With r2SCAN meta-GGA, we obtain for cubic NiP<sub>2</sub> a zero-point volume expansion of 0.60 % of volume, an average atomic volume at room temperature of 13.55 Å³ per atom, a theoretical density at a temperature of 300 K of 4.93 g/cc, a bulk modulus K<sub>0</sub> in the static approximation of 156 GPa, an inverse compressibility at 0 K of 152 GPa and an inverse compressibility at room temperature of 150 GPa. When it is measured, the density is 4.7 g/cm³ (pyrite). When NiP2 (C2/c) is measured, the volume is 14.59 Å³/atom (diffraction).